Crystal & Symmetry & System & Functional & Remark & Result & observed \\
\hline
Ni3Al on amorphous SiO2 & - & - & r2SCAN with HSE06 band edges & a learned potential made the glass; doubtful & Schottky barrier height for holes 4.86 eV & - \\
NiZr2Te4 & Cm & - & r2SCAN+rVV10 & - & Ni 3d projected DOS at the Fermi level (states/eV per Ni atom) 0.20; Zr 4d projected DOS at the Fermi level (states/eV per Zr atom) 0.22; Te 5s projected DOS at the Fermi level (states/eV per Te atom) 0.003; Te 5p projected DOS at the Fermi level (states/eV per Te atom) 0.067 & - \\
triclinic Ag$_{2}$Sb$_{2}$S$_{5}$ & P$\bar{1}$, no. 2 & - & r2SCAN & - & elastic modulus c$_{44}$ 22.0 GPa; elastic modulus c$_{55}$ 12.1 GPa; elastic modulus c$_{66}$ 12.0 GPa; elastic modulus c$_{14}$ 1.5 GPa; elastic modulus c$_{15}$ -7.2 GPa; elastic modulus c$_{16}$ -4.8 GPa & - \\
Ti5Mo & P-1 & - & r2SCAN & - & modulus of elasticity in shear 52.8 GPa; Young's modulus (Y) 139 GPa; Poisson's coefficient ν 0.32; density 5.52 g/cm³; bulk modulus (K) 127 GPa; universal anisotropy index A^U 0.27 & - \\
trigonal Ca$_{2}$PbBr$_{6}$ & P$\bar{3}$1m, no. 162 & - & HSE06+D3 & - & theoretical E$_{g}$ 4.62 eV & - \\
sillenite Bi$_{12}$TiO$_{20}$ & - & - & rVV10 & - & heat of formation -1.54 eV/atom & - \\
hexagonal Li3P & P63/mmc & at 6 GPa & GW (G0W0 from PBEsol) & - & theoretical direct gap E$_{g}$,dir 2.876 eV & - \\
hexagonal Ni$_{2}$Zn$_{3}$In & P6/mmm, no. 191 & - & r2SCAN & - & intensity reflection coefficient at 450 nm 42 %; intensity reflection coefficient at 550 nm 52 %; intensity reflection coefficient at 633 nm 44 %; intensity reflection coefficient at 650 nm 42 % & - \\
Ti2Cu2Zn & I4/mmm & - & r2SCAN & - & volume per atom 14.1 A^3/atom & - \\
EuCd2P2 & P-3m1 & - & r2SCAN & - & net magnetic moment μ 1.40 μB per atom & saturation moment per atom 1.38 μB (trigonal CaAl2Si2-type, 1.8 K, magnetometry) \\
tetragonal Cu$_{2}$CdO$_{4}$ & I4$_{1}$/amd, no. 141 & - & PBEsol+DMFT & - & maximum dynamically screened moment of a d shell in the paramagnetic state 0.000 μ_B; largest unscreened (instantaneous) d-shell local moment 0.832 μ_B & - \\
CuC32N8Cl16 & C2/m & - & r2SCAN+rVV10 & - & heat of formation 0.00 eV/atom & - \\
monoclinic HfTiSi$_{2}$ & P2$_{1}$/m, no. 11 & - & r2SCAN & - & heat of formation -0.81 eV/atom & - \\
NaZnPO4 & P21/c & - & r2SCAN shifted to the HSE06 gap & - & static refractive index n(0) 1.54; high-frequency relative permittivity 2.37; index of refraction at 589 nm 1.55; birefringence Δn at long wavelengths 0.005; Δn(589 nm) 0.005; V$_{d}$ 70 & - \\
tetragonal V$_{3}$Fe$_{4}$ & I4/mmm, no. 139 & - & PBEsol & doubtful & lattice constant a 2.877 Å; c 19.62 Å; density 7.692 g/cm³; average distance from each atom to its closest neighbor 2.445 Å; shortest bond length from Fe to its first coordination sphere 2.439 Å; distance from Fe to its farthest first-shell neighbor 2.905 Å & - \\
tetragonal Mn$_{4}$Co$_{3}$Rh & I4/mmm, no. 139 & - & r2SCAN & - & unscreened plasma frequency 4.29 eV; root-mean-square Fermi velocity 3.67 ×10⁵ m/s; ρλ 11.0 ×10⁻¹⁶ Ω m²; ħω_p,min 4.22 eV; largest intraband plasma frequency 4.33 eV; figure of merit ρλ along the optimal transport axis 10.6 ×10⁻¹⁶ Ω m² & - \\
orthorhombic YZrFe$_{6}$B$_{4}$ & Pmmm, no. 47 & - & r2SCAN+SOC & - & spin part of the magnetisation 0.82 T & - \\
RbEu2Cl6 & P-31m & - & r2SCAN+rVV10 & - & spin polarization of the current 100 % & - \\
cubic SnS$_{2}$ & Fd$\bar{3}$m, no. 227 & tin vacancy defect (VSn), in the growth environment that most promotes this defect & r2SCAN with HSE06 band edges & - & midgap formation energy 2.18 eV & - \\
BaCaGa4 & Imm2 & - & r2SCAN & - & mean interband ε″ (800–2500 nm) 22 & - \\
trigonal LuFe$_{2}$ScO$_{6}$ & P3, no. 143 & - & Boltzmann equation in r2SCAN & without scattering by spins & ratio of maximum to minimum directional lattice thermal conductivity at room temperature from the Boltzmann transport equation with the r2SCAN functional 1.03; lowest directional κ$_{L}$ at room temperature (r2SCAN, phonon BTE) 6.72 W/(m·K); directionally averaged lattice thermal conductivity κ$_{L}$ at room temperature from the r2SCAN phonon BTE 6.79 W/(m·K) & - \\
tetragonal TaBO$_{4}$ & I4$_{1}$/amd, no. 141 & - & a learned potential, Reuss's bound at 300 K, on a structure that the potential relaxed and DFT didn't & - & Reuss bulk modulus at room temperature from a machine-learning interatomic potential 294.2 GPa & - \\
rhombohedral ZrTiV$_{3}$Ni & R3m, no. 160 & - & PET-OMat-S (machine-learned potential) & - & bulk modulus 143 GPa & - \\
BaSr2 & Cmcm & - & r2SCAN & - & modulus of elasticity in shear 7.0 GPa; Young's modulus (Y) 17.2 GPa; Poisson's coefficient ν 0.24; density 2.90 g/cm³; bulk modulus (K) 10.8 GPa; universal anisotropy index A^U 0.29 & - \\
monoclinic NaLiBe$_{2}$F$_{6}$ & C2/c, no. 15 & - & r2SCAN & - & energy above hull (E$_{hull}$) 22 meV atom⁻¹; E$_{coh}$ 4.90 eV/atom; density 2.46 g/cm³ & - \\
hexagonal TiBi(10$\bar{1}$0) & P6$_{3}$/mmc, no. 194 & Bi-terminated, with 2 Ti beneath & r2SCAN & - & average surface stress (f$_{xx}$ + f$_{yy}$)/2 (positive in tension) 1.1 N/m & - \\
orthorhombic Mg$_{4}$PdIn$_{2}$ & Cmmm, no. 65 & - & r2SCAN & - & theoretical E$_{g}$ 0.00 eV & - \\
tetragonal Pt$_{2}$TaAl & P4/mmm, no. 123 & - & r2SCAN & - & Pt 5d projected DOS at the Fermi level (states/eV per Pt atom) 0.44; Ta 5d projected DOS at the Fermi level (states/eV per Ta atom) 0.89; Al 3p projected DOS at the Fermi level (states/eV per Al atom) 0.25 & - \\
triclinic C$_{4}$H$_{8}$Br$_{4}$STe & P$\bar{1}$, no. 2 & - & r2SCAN+rVV10 & - & ⟨q$_{Bader}$⟩(C) -0.04 e; ⟨q$_{Bader}$⟩(H) 0.05 e; ⟨q$_{Bader}$⟩(Te) 1.39 e; ⟨q$_{Bader}$⟩(S) -0.03 e; ⟨q$_{Bader}$⟩(Br) -0.41 e & - \\
anorpiment (As$_{2}$S$_{3}$) & P$\bar{1}$, no. 2 & tin atom occupying an arsenic lattice site (SnAs), 2i site at (0.06, 0.14, 0.33), under the growth conditions most favorable for the defect & r2SCAN+rVV10 with HSE06 band edges & - & E$_{form}$ at the VBM (q = +1) 1.16 eV; E$_{form}$ at the VBM (q = 0) 1.22 eV; E$_{form}$ at the VBM (q = -1) 2.09 eV & - \\
MnTiIrO6 & P21/c & - & r2SCAN+U & the magnetic order is undecided & net magnetic moment μ 0.00 μB per atom & - \\
monoclinic Ni$_{4}$Sn$_{3}$Si(001) & P2$_{1}$/m, no. 11 & ISPIN = 1 & r2SCAN & - & γ$_{surf}$ 0.83 J m-2 & - \\